Compound	Space group	Case	Functional	Remark	Result	lab value
trigonal MgAg₂Te₂	P3̄m1, #164	-	r2SCAN	-	S_298.15 232.55 J/(mol K)	-
cubic ZrCu₂Zn	Fm3̄m, #225	-	r2SCAN	-	hull distance 0.0 meV per atom; cohesive energy 3.99 eV per atom; N(EF) 0.31 per eV per atom; bare linear specific-heat coefficient γb 2.92 mJ/(mol K²); ρ 8.06 g/cc	-
hexagonal NiTe₂ (nickel ditelluride)	P6₃/mmc, #194	-	PBEsol+DMFT	-	coefficient of the T-linear term in the electronic heat capacity 4.542 mJ/(mol K²)	NiTe2 (P-3m1): Sommerfeld coefficient = 5.7 mJ/(mol K²) (at low temperatures, from the heat capacity, on a single crystal)
tetragonal TbNi₂P₂ (100)	I4/mmm, #139	7.7 Å film	PBEsol+DMFT	-	coefficient of the T-linear term in the electronic heat capacity 4.900 mJ/(mol K²)	-
rhombohedral La₄Se₃	R3̄m, #166	-	r2SCAN+rVV10	-	hull distance 74 meV per atom; cohesive energy 5.45 eV per atom; N(EF) 0.53 per eV per atom; bare linear specific-heat coefficient γb 8.68 mJ/(mol K²); ρ 6.07 g/cc	-
amorphous hafnium zirconium yttrium oxide (Zr/(Hf+Zr+Y) = 0.4, Y/(Hf+Zr+Y) = 0.16)	-	-	r2SCAN+rVV10	a learned potential made the glass	S_vib at room temperature 2.38 k_B per atom; zero-point vibrational energy 66.6 meV per atom	-
trigonal barium disilicide (BaSi2)	-	at 2 GPa	PET-OMAD-S (machine-learned potential)	-	S_298.15 94.05 J/(mol K)	-
monoclinic Sr₂AgAs₂	C2/m, #12	-	r2SCAN+rVV10	-	hull distance 87 meV per atom; cohesive energy 3.62 eV per atom; N(EF) 0.015 per eV per atom; bare linear specific-heat coefficient γb 0.15 mJ/(mol K²); ρ 5.44 g/cc	-
monoclinic CaNi₃(P₂O₇)₂	P2₁/c, #14	-	r2SCAN+U	-	molar heat capacity at constant volume at 50 K 42 J/(mol K); molar heat capacity at constant volume at 100 K 139 J/(mol K); molar heat capacity at constant volume at 200 K 277 J/(mol K); molar heat capacity at constant volume at 298 K 359 J/(mol K); molar heat capacity at constant volume at 600 K 473 J/(mol K); molar heat capacity at constant volume at 1000 K 517 J/(mol K)	-
rhombohedral KH₃F₄	R3̄c, #167	-	r2SCAN	-	molar heat capacity at constant volume at 50 K 47.2 J/(mol K); molar heat capacity at constant volume at 100 K 82.4 J/(mol K); molar heat capacity at constant volume at 200 K 110.4 J/(mol K); molar heat capacity at constant volume at 298 K 126.4 J/(mol K); molar heat capacity at constant volume at 600 K 156.0 J/(mol K); molar heat capacity at constant volume at 1000 K 172.8 J/(mol K)	-
tetragonal Na₂ScIrO₆	I4/m, #87	-	r2SCAN	-	hull distance 31 meV per atom; cohesive energy 4.86 eV per atom; N(EF) 0.43 per eV per atom; bare linear specific-heat coefficient γb 10.2 mJ/(mol K²); ρ 5.41 g/cc; formation energy per atom including spin-orbit coupling -1.839 eV per atom	-
rhombohedral Bi₂NiPtO₆	R3, #146	-	r2SCAN+U	-	molar heat capacity at constant volume at 50 K 44 J/(mol K); molar heat capacity at constant volume at 100 K 96 J/(mol K); molar heat capacity at constant volume at 200 K 168 J/(mol K); molar heat capacity at constant volume at 298 K 203 J/(mol K); molar heat capacity at constant volume at 600 K 236 J/(mol K); molar heat capacity at constant volume at 1000 K 244 J/(mol K)	-
cotunnite-type PbBr2	Pnma	at 2 GPa	PBEsol	-	lowest zone-center optical phonon frequency (negative if imaginary) 21.57 cm⁻¹; average linear thermal expansion coefficient at room temperature 19.70 ×10⁻⁶ K⁻¹; Grüneisen parameter at room temperature 1.520; heat capacity Cp at room temperature 75.54 J/(mol K); S_298.15 149.49 J/(mol K)	PbBr2 (Pnma) at ambient pressure: heat capacity = 80.12 J/(mol K) (298 K), standard entropy = 161.1 J/(mol K) (298 K)
tetragonal TiW₂Re₄	I4mm, #107	-	PBEsol+DMFT	-	coefficient of the T-linear term in the electronic heat capacity 13.671 mJ/(mol K²)	-
monoclinic Ti₄MoBi	C2/m, #12	-	PBEsol+DMFT	-	coefficient of the T-linear term in the electronic heat capacity 9.720 mJ/(mol K²)	-
Ta2FeB2	Immm	-	r2SCAN	-	hull distance 60 meV per atom; cohesive energy 7.25 eV per atom; N(EF) 0.33 per eV per atom; bare linear specific-heat coefficient γb 3.90 mJ/(mol K²); ρ 13.05 g/cc; formation energy per atom including spin-orbit coupling -0.658 eV per atom	-
monoclinic Ag₂BrClF	C2/m, #12	-	r2SCAN+rVV10	-	hull distance 24 meV per atom; cohesive energy 2.75 eV per atom; N(EF) 0.37 per eV per atom; bare linear specific-heat coefficient γb 4.35 mJ/(mol K²); ρ 5.42 g/cc	-
orthorhombic Pd₆Cu₂Ag	Fmmm, #69	-	r2SCAN	-	hull distance 29 meV per atom; cohesive energy 3.96 eV per atom; N(EF) 0.83 per eV per atom; bare linear specific-heat coefficient γb 17.55 mJ/(mol K²); ρ 11.15 g/cc	-
CoRhAs2	P21/m	(010) surface, 3.5 Å film	PBEsol+DMFT	-	coefficient of the T-linear term in the electronic heat capacity 11.056 mJ/(mol K²)	-
tetragonal SmRhP	I4₁md, #109	-	PBEsol+DMFT	-	coefficient of the T-linear term in the electronic heat capacity 3.555 mJ/(mol K²)	-
tetragonal Y₃Ir₂	I4/mcm, #140	-	r2SCAN	-	hull distance 22 meV per atom; cohesive energy 6.14 eV per atom; N(EF) 0.49 per eV per atom; bare linear specific-heat coefficient γb 5.75 mJ/(mol K²); ρ 9.54 g/cc; formation energy per atom including spin-orbit coupling -0.800 eV per atom	-
YCuAl2	Cmcm	-	r2SCAN	-	hull distance 27 meV per atom; cohesive energy 4.29 eV per atom; N(EF) 0.49 per eV per atom; bare linear specific-heat coefficient γb 4.60 mJ/(mol K²); ρ 4.53 g/cc	-
tetragonal Sr₂MgPd₄P₃	P4̄m2, #115	-	r2SCAN	-	hull distance 109 meV per atom; cohesive energy 4.04 eV per atom; N(EF) 0.48 per eV per atom; bare linear specific-heat coefficient γb 11.2 mJ/(mol K²); ρ 6.43 g/cc	-
cubic TiTaMo₂	Fm3̄m, #225	-	PET-OMAD-S (machine-learned potential)	-	lowest zone-center optical phonon frequency (negative if imaginary) 156.0 cm⁻¹; average linear thermal expansion coefficient at room temperature 7.530 ×10⁻⁶ K⁻¹; Grüneisen parameter at room temperature 1.706; heat capacity Cp at room temperature 95.20 J/(mol K); S_298.15 130.76 J/(mol K)	-
orthorhombic RuZnP	Pnma, #62	-	r2SCAN	-	hull distance 57 meV per atom; cohesive energy 4.12 eV per atom; N(EF) 0.31 per eV per atom; bare linear specific-heat coefficient γb 2.19 mJ/(mol K²); ρ 7.80 g/cc	-
Zr3Co2Zn3	P-62m	-	r2SCAN	-	hull distance 63 meV per atom; cohesive energy 4.14 eV per atom; N(EF) 0.69 per eV per atom; bare linear specific-heat coefficient γb 12.96 mJ/(mol K²); ρ 7.33 g/cc	-
orthorhombic CdBe₂O₃	Pca2₁, #29	-	PET-MAD, harmonic, at constant volume, on a structure that the potential relaxed and DFT didn't	-	lattice specific heat Cv at 298 K (harmonic phonons, ML potential) 96.0 J/(mol K)	-
Zr2RuGa8	P4/mmm	-	r2SCAN	-	hull distance 31 meV per atom; cohesive energy 4.15 eV per atom; N(EF) 0.39 per eV per atom; bare linear specific-heat coefficient γb 10.0 mJ/(mol K²); ρ 7.50 g/cc	-
Au2Al with Fe on 8 of 16 Au sites	-	-	r2SCAN	-	excess volume relative to the pure elements -4.56 %; formation energy relative to the pure elements -0.268 eV/atom; energy above the convex hull of competing phases 0.0013 eV/atom	-
ScGaTe2	R-3m	-	r2SCAN+rVV10	-	hull distance 87 meV per atom; cohesive energy 3.98 eV per atom; N(EF) 0.12 per eV per atom; bare linear specific-heat coefficient γb 1.12 mJ/(mol K²); ρ 5.56 g/cc; formation energy per atom including spin-orbit coupling -0.910 eV per atom	-
cubic TiVMn₂	Fm3̄m, #225	-	r2SCAN	-	hull distance 22 meV per atom; cohesive energy 4.11 eV per atom; N(EF) 0.66 per eV per atom; bare linear specific-heat coefficient γb 6.20 mJ/(mol K²); ρ 6.64 g/cc	-
tetragonal Ni₂RhZnN	P4/mmm, #123	-	r2SCAN	-	hull distance 56 meV per atom; cohesive energy 4.32 eV per atom; N(EF) 0.76 per eV per atom; bare linear specific-heat coefficient γb 9.00 mJ/(mol K²); ρ 8.89 g/cc	-